First-principles data

r2SCAN predicts that the (001) surface of Ba2NiIrIn4 in Amm2 (ending in half a plane of Ba over Ba and 2 In) has a work function of 1.99 eV.
HSE06 gives Ti₃W in Cmmm (remark: without LO-TO splitting) a top zone-centre optical mode of 187 cm^-1.
r2SCAN with HSE06 band edges gives a Fe_{Ta} center in aluminum tantalate in I4₁md a free-to-bound emission linewidth at room temperature (electron capture in charge state -1) of 0.78 eV.
PBEsol+DMFT gives Cr₆Zr₇ in R3̄m (using the Ta₇Cr₆ cell parameters) a largest persistent d-electron local moment in the paramagnet of 0.299 μ_B, a largest instantaneous d-shell moment m_inst of 2.044 μ_B and a QP mass enhancement of 1.208.
r2SCAN + SOC gives electrons as charge carriers in ZrP₂Se₆ in R3 a S (600 K, doping 1e+18 cm⁻³) of -735 μV K⁻¹, a S (600 K, doping 1e+19 cm⁻³) of -537 μV K⁻¹, a S (600 K, doping 1e+20 cm⁻³) of -339 μV K⁻¹ and a S (600 K, doping 1e+21 cm⁻³) of -145 μV K⁻¹.
r2SCAN predicts that GaPSeS₃ in P1 (at 600 kelvin) has an a-axis phonon thermal conductivity κ_ph of 2.2 W/(m K), a lattice thermal conductivity along [010] of 2.3 W/(m K) and a lattice thermal conductivity along the c axis of 2.6 W/(m K).
r2SCAN predicts that GaPtNb in P6₃/mmc has an intraband plasma frequency of 5.30 eV, a r.m.s. Fermi speed of 5.48 ×10⁵ m/s, a λ × ρ_0 of 9.93 ×10⁻¹⁶ Ω m², a min. plasma freq. of 3.90 eV, a plasma frequency along the direction where it is highest of 7.34 eV and an electrical resistivity times electron mean free path (ρ·λ) for transport along the best axis of 5.58 ×10⁻¹⁶ Ω m².
r2SCAN+rVV10, against HSE06's band edges predicts that interstitial N in PbS in Cmcm has a donor ionization energy ΔE_D from the conduction band edge of 1.29 eV, an acceptor level above the VBM of 0.63 eV and a trap depth of the deepest defect level, relative to the nearest band edge of 0.63 eV.
r2SCAN predicts that PuLa₂N₄ in Pbam has an electron occupation of the 5d subshell per lanthanum atom of 1.5, a VBM-referenced center of mass of the occupied La 5d partial DOS of -2.54 eV, an electron occupation of the 4f subshell per lanthanum atom of 0.2, a VBM-referenced center of mass of the occupied La 4f partial DOS of -1.97 eV, an electron occupation of the 6d subshell per plutonium atom of 1.8 and a VBM-referenced center of mass of the occupied Pu 6d partial DOS of -2.97 eV.
r2SCAN + SOC predicts that valence-band holes in MoAl₂O₆ in P4₂/mnm (remark: The undoped crystal's own electrons and holes change the coefficient by 10 μV/K or more up to 10¹⁸ per cm³ at 900 K, and the second set's often at heavier doping and lower temperature too. Those values hang on the gap, and on giving electrons and holes the same relaxation time. r2SCAN usually makes a gap too narrow. HSE06 gives these bands a gap of 2.21 eV) has a S (900 K, doping 1e+18 cm⁻³) of 680 μV K⁻¹, a S (900 K, doping 1e+19 cm⁻³) of 506 μV K⁻¹, a S (900 K, doping 1e+20 cm⁻³) of 310 μV K⁻¹ and a S (900 K, doping 1e+21 cm⁻³) of 132 μV K⁻¹.
Boltzmann equation in r2SCAN gives MoLa₆O₁₂ in R3̄ an off-diagonal fraction κ_OD/κ_L at room temperature (BTE, r2SCAN) of 14.91 %, a κ_L anisotropy (max/min) at room temperature from the r²SCAN phonon BTE of 1.25, a κ_lat along the lowest-conductivity axis (T = 300 K, BTE, r²SCAN) of 2.73 W/(m K), an average frequency-normalised phonon linewidth at room temperature (Boltzmann transport, r2SCAN) of 3.35 % and a lattice thermal conductivity (κ_xx + κ_yy + κ_zz)/3 at room temperature (r2SCAN, BTE) of 2.96 W/(m K).
r2SCAN gives Mo₃Ti in Immm a formation enthalpy of -0.12 eV per atom.
r2SCAN+U predicts that Ag₂Co₃P₄O₁₄ in P1̄ has an elastic modulus c24 of 5.6 GPa, an elastic modulus c25 of -1.6 GPa, an elastic modulus c26 of 6.9 GPa, an elastic modulus c34 of -2.0 GPa, an elastic modulus c35 of -3.5 GPa and an elastic modulus c36 of -4.1 GPa.
r2SCAN predicts that SnZn₁₁Te₈Se₄ in P1 has a bulk modulus of 47 GPa.
As measured, SbAs (R3m) has a band gap of 0 eV (metallic, no gap). rev-vdW-DF2 predicts that antimony arsenide in Pmma (Pmma-type order, 67% pairs of dissimilar atoms) has a computed band gap of 0.00 eV.
r2SCAN predicts that Ga₃PdLa₂ in Fmmm (remark: metallic, and in good metals electrons carry most of the heat) has a longitudinal speed of sound of 3.74 km/s, a v_t of 1.70 km/s, a mean sound velocity v_m of 1.92 km/s, a Debye temperature of 200 K and a κ_min of 0.48 W/(m K).